Calculations on antifluorite lithium selenide with GW (G0W0 from PBE) yield a calculated direct band gap of 5.152 eV.
Calculations on Tl2Ga2SSe3 (P3m1) with HSE06@PBE (remark: doubtful: the step to a band edge, which was taken from another method's bands, may not hold here) yield a calculated direct band gap of 0.333 eV.
With PBE0, we obtain for zinc-blende cadmium telluride (F-43m) (under biaxial strain of +1.2% in the (001) plane) a calculated direct band gap of 2.040 eV. Measurements on unstrained CdTe (F-43m) find a band gap of 1.47 eV (direct).
Calculations on ordered Ge0.25Si0.75 (R3m) with HSE06@PBE yield a calculated direct band gap of 1.769 eV.
Calculations on ScGaAl2N4 (P4mm) (under uniaxial strain of -1% in the [001] direction) with r²SCAN yield a calculated direct band gap of 1.156 eV.
With GW (G0W0 from PBE), we obtain for cubic magnesium germanide a calculated direct band gap of 1.783 eV. Measurements on Mg2Ge (Fm-3m) find a smallest direct gap of 1.64 eV (antifluorite, E0 transition at k = 0, tentative assignment, electroreflectance).
Calculations on LiBiPb2O6 (P4/mmm) (fixed LiBiHf2O6 cell) with HSE yield a calculated direct band gap of 2.348 eV.
With GGA-PBEsol, we obtain for zinc-blende ZnO a calculated direct band gap of 0.579 eV. Experimentally, it has a band gap of 3.27 eV (zinc blende).
With GGA-PBE, we obtain for calcite calcium carbonate a calculated direct band gap of 5.144 eV.
Calculations on cubic strontium chloride (pressurized to 0.5 GPa) with PBE0@PBE yield a calculated direct band gap of 7.615 eV. Experiment gives SrCl2 (Fm-3m) at ambient pressure a band gap of 7.5 eV (Cl K and L2).
With PBE0@PBE, we obtain for HfZr3O8 (P-4m2) (+1.5% biaxial strain in the (100) plane) a calculated direct band gap of 6.828 eV.
With GW (G0W0 from PBE), we obtain for ordered Li3P0.5As0.5 (P-6m2) (under biaxial strain of +4.5% in the (10-10) plane) a calculated direct band gap of 2.229 eV.
Calculations on CdBeSSe (R3m) with LDA yield a calculated direct band gap of 1.742 eV.
Calculations on ZnTe (F-43m) with HSE yield a calculated direct band gap of 2.283 eV. In the lab, it shows a band gap of 2.28 eV (zincblende, 300 K).
Calculations on brucite-type H2CdO2 (under biaxial strain of -0.8% in the (0001) plane) with LDA yield a calculated direct band gap of 2.054 eV.
Calculations on Ga2O3 (Ia-3) with GGA-PBE yield a calculated direct band gap of 2.302 eV. When Ga2O3 (β, C2/m) is measured, the smallest direct gap is 4.9 eV (ARPES).
Calculations on AgZnPS4 (I-4) with HSE06@PBE yield a calculated direct band gap of 3.622 eV. Experiment gives AgZnPS4 (Pna21) a band gap of 2.76 eV (powder, optical gap).
With GGA-PBEsol, we obtain for GaCu2InO4 (P-3m1) a calculated direct band gap of 0.871 eV.
With HSE06@PBE, we obtain for AlBNP (P3m1) (under biaxial strain of +2.4% in the (0001) plane) a calculated direct band gap of 2.034 eV.
Calculations on GaAlN2 (P3m1) with PBE+D3(BJ) yield a calculated direct band gap of 2.880 eV.
With GW (G0W0 from PBE), we obtain for BAlN2 (P-4m2) a calculated direct band gap of 4.518 eV.
With HSE06@PBE, we obtain for KLiNb2O6 (R3m) (+1.6% (0001) biaxial strain, out-of-plane dimension fixed) a calculated direct band gap of 3.918 eV.
Calculations on Ba2ZrTiO6 (P4/mmm) (+3% (001) biaxial strain, out-of-plane dimension fixed) with revTPSS yield a calculated direct band gap of 2.003 eV.
Calculations on LuTlSe2 (R-3m) with HSE03 yield a calculated direct band gap of 2.309 eV.